Simulation summary

YMnSi (space group P4/nmm)
functional: PBEsol+DMFT at 600 K with a fixed double counting, paramagnetic
energy gap from paramagnetic DMFT: 0.0 eV
largest DMFT instantaneous on-site magnetic moment (z component): 3.34 μ_B
largest long-lived local moment along one axis in paramagnetic DMFT: 3.1 μ_B

LaAsTe (space group Pnma)
functional: r2SCAN meta-GGA
bulk elastic modulus: 60 GPa

D03 Ta₃W
functional: DFT (PBEsol)
electronic density of states near the Fermi level (within about 0.4 eV): 1.051 states/eV per atom
polycrystalline shear modulus in the Voigt-Reuss-Hill approximation: 76.42 GPa
isotropic Young's modulus in the Voigt–Reuss–Hill (VRH) scheme: 206.8 GPa
highest zone-center phonon frequency of the computed cell: 183.8 cm^-1
mixing enthalpy (reference states: W and Ta, both in space group Im3̄m): -43.43 meV atom⁻¹
ν (Hill average): 0.353

HfSiC₂ (space group R3m)
functional: DFT (PBEsol)
enthalpy of formation: -0.01 eV/atom

NbGeSb (space group P4/nmm)
functional: PET-OMat-S (machine-learned potential)
volume: 19.5 Å³ per atom

CaGeTe2 (space group Pm)
functional: Boltzmann transport at a constant relaxation time (r2SCAN's bands fitted to HSE06's, with spin-orbit coupling)
peak thermoelectric power factor (PF) for electrons at 600 K with a constant relaxation time of 10 fs: 30.5 μW/(cm K²)
(S²σ)_max for electron doping along the highest-PF axis (CRTA, τ = 10 fs, T = 600 K): 45.3 μW/(cm K²)
power factor S²σ at optimal hole doping at 600 K for a relaxation time of 10 fs: 23.2 μW/(cm K²)
best-axis power factor S²σ at optimal hole doping at 600 K for a relaxation time of 10 fs: 46.4 μW/(cm K²)
electron m*_cond at n = 10²⁰ cm⁻³ and 600 K: 0.33 m0
CRTA Seebeck coefficient α at an n-type carrier density of 10²⁰ cm⁻³ and 600 K: -162 μV/K

zinc-blende CdSe (space group F-43m), -1.6% uniaxial strain along [001]
functional: rSCAN
electron effective mass: 0.09 m0
observed: CdSe (F-43m): electron mass = 0.119 m_e (film, doped, 10.5 nm, 4.2 K, cyclotron resonance)

U₂BN (space group R3̄m)
functional: DFT (PBE)
mass density: 15.15 g/cm^3
E_hull (compound itself excluded from the hull): 122 meV atom⁻¹
cohesive energy (E_coh): 6.76 eV/atom
electronic density of states at the Fermi level N(E_F): 1.58 per eV per atom

AgCu2VTe4 (space group P-42m)
functional: r2SCAN, of the electrons alone, at long wavelengths
refractive index anisotropy (Δn): 0.189
index of refraction (n): 3.140

ordered Ge₀.₁₂₅Si₀.₈₇₅ (space group Pm), neutral V_{Si} (site 3 of 7), 32-atom supercell, Ge-rich conditions
functional: DFT (PBEsol)
remark: doubtful
ΔE_f: 3.19 eV

TaIr₂Zn (space group I4/mmm)
functional: r2SCAN meta-GGA
magnetization M: 0.00 μ_B/atom

KIrSeS (space group P3m1)
functional: HSE06 hybrid DFT
computed E_g (direct): 2.36 eV

CdSmPd (space group P6̄2m)
functional: LDA (VWN)
computed E_gap: 0.00 eV

YFe₂SiC (space group Cmcm)
functional: r2SCAN meta-GGA
mass density: 5.89 g/cm^3
E_hull (compound itself excluded from the hull): -16 meV atom⁻¹
cohesive energy (E_coh): 5.59 eV/atom
electronic density of states at the Fermi level N(E_F): 0.35 per eV per atom

HfHg (space group P4/mmm)
functional: r2SCAN meta-GGA
mass density: 15.29 g/cm^3
cohesive energy (E_coh): 3.49 eV/atom

Ca₂FeTaO₆ (space group R3), double counting: following, kelvin: 600
functional: PBEsol+DMFT at 600 K, paramagnetic
energy gap from paramagnetic DMFT: 3.6 eV
largest long-lived local moment along one axis in paramagnetic DMFT: 4.7 μ_B
largest DMFT instantaneous on-site magnetic moment (z component): 4.72 μ_B

Rb₂Cu₂TiSe₄ (space group Ibam)
functional: r2SCAN+rVV10
volume: 25.0 Å³ per atom

NaAgO₂ (space group P2₁/c)
functional: r2SCAN meta-GGA
enthalpy of formation: -0.76 eV/atom

WOCl₂ (space group C2/m), wavelength: 760, thickness: 10
functional: r2SCAN+rVV10, from the optical spectrum
intraband plasma frequency: 3.63 eV

2H-WSeS
functional: HSE06 hybrid DFT
computed E_g (direct): 2.10 eV
observed: WSeS (alloy, P63/mmc): optical gap = 1.77 eV (1 layer, micro-photoluminescence peak)

Th3CdN (space group Pm-3m)
functional: r2SCAN meta-GGA
enthalpy of formation: -0.71 eV/atom

PbGeS3 (space group P21/c)
functional: r2SCAN meta-GGA
volume: 27.2 Å³ per atom

KSc₂AsTe₂ (space group P3̄m1)
functional: r2SCAN meta-GGA
mass density: 4.56 g/cm^3
E_hull (compound itself excluded from the hull): 46 meV atom⁻¹
cohesive energy (E_coh): 4.19 eV/atom

ordered Hf₀.₅Ti₀.₅Se₂ (space group C2/m), nanosheet, number of layers: 2
functional: PBE+D3(BJ)
cleaving energy: 0.50 J/m²